Experimental results

Measurements on SrCoP2O7 (P21/c, 44 atoms per cell, diffraction) yield a unit cell volume of 556 Å³.
Measurements on Th3Si2 (P4/mbm, 10 atoms per cell, diffraction) yield a unit cell volume of 255 Å³.
Measurements on HfGePt (Pnma, Z = 4, X-ray diffraction) yield a unit cell volume of 199 Å³.
Measurements on RbUO3 (Pm-3m, 5 atoms per cell, diffraction) yield a unit cell volume of 81 Å³.
By experiment, one obtains for LaS (Fm-3m, 8 atoms per cell, diffraction) a unit cell volume of 201 Å³.
Measurements on PbWO4 (I41/a, Z = 4, 290 K, diffraction) yield a unit cell volume of 361 Å³.
By experiment, one obtains for CaTiO3 (Pnma, 20 atoms per cell, diffraction) a unit cell volume of 224 Å³.
By experiment, one obtains for Na2TiGeO5 (P4/nmm, Z = 2, single crystal, X-ray diffraction) a unit cell volume of 230 Å³.